[experimental] YSe (Fm-3m, Z = 4): unit cell volume = 186.3 Å³
[experimental] Er2Pt2O7 (Fd-3m, 88 atoms per cell, neutron powder diffraction): unit cell volume = 1044 Å³
[experimental] ZrB12 (Fm-3m, Z = 4, 140 K, diffraction): unit cell volume = 405.9 Å³
[experimental] CoH2Cl2O (Pnma, Z = 4, 298 K, diffraction): unit cell volume = 353 Å³
[experimental] ZrO2 (Fm-3m, Z = 4, diffraction): unit cell volume = 129.9 Å³
[experimental] C10H8Br2CdN2 (Pban, 46 atoms per cell, 293 K, diffraction): unit cell volume = 577.4 Å³
[experimental] K7BaLu2B15O30 (R32, hexagonal axes, 165 atoms per cell, 296 K, diffraction): unit cell volume = 2280 Å³
[experimental] YbNi4Au (MgSnCu4 type, F-43m, 24 atoms per cell, X-ray diffraction): unit cell volume = 336 Å³
[experimental] Mn (A12, I-43m, 58 atoms per cell, 293 K): unit cell volume = 702.6 Å³
[experimental] Ba3Al3P5 (rhombohedral, R-3c, hexagonal axes, 198 atoms per cell, 200 K): unit cell volume = 5343 Å³
[experimental] UBrN (P4/nmm, Z = 2, diffraction): unit cell volume = 123.7 Å³
[experimental] La2NiO4 (Pban, Z = 4, diffraction): unit cell volume = 379.7 Å³
[experimental] GdCu4Al8 (CeMn4Al8 type, I4/mmm, Z = 2): unit cell volume = 393.8 Å³
[experimental] NiAl2O4 (spinel, Fd-3m, 56 atoms per cell, phase in directionally solidified eutectic with NiO, X-ray diffraction): unit cell volume = 525.6 Å³
[experimental] CeVO4 (I41/a, Z = 4, powder X-ray diffraction): unit cell volume = 315.9 Å³
[experimental] Zn2Mo3O8 (P63mc, 26 atoms per cell, diffraction): unit cell volume = 284.4 Å³
[experimental] Cs3TiF7 (K3SiF7 type, P4/mbm, 22 atoms per cell): unit cell volume = 453.2 Å³
[experimental] Ru (P63/mmc, 2 atoms per cell, 293 K, graphical extrapolation from 303 K, X-ray diffraction): unit cell volume = 27.1 Å³
[experimental] Pt12Si5 (α, high-temperature, Pt12Si5 type, P4/n, 68 atoms per cell): unit cell volume = 979.4 Å³
[experimental] CdLu2S4 (spinel, Fd-3m, Z = 8): unit cell volume = 1347 Å³
[experimental] ZrIr2 (Fd-3m, 24 atoms per cell, diffraction): unit cell volume = 398.5 Å³
[experimental] Si3N4 (P31c, 28 atoms per cell, diffraction): unit cell volume = 293.9 Å³
[experimental] KH4C3N3O4 (C2/m, 120 atoms per cell, 150 K, diffraction): unit cell volume = 1259 Å³
[experimental] GaMo4Se8 (Imm2, Z = 2, 30 K, diffraction): unit cell volume = 525.3 Å³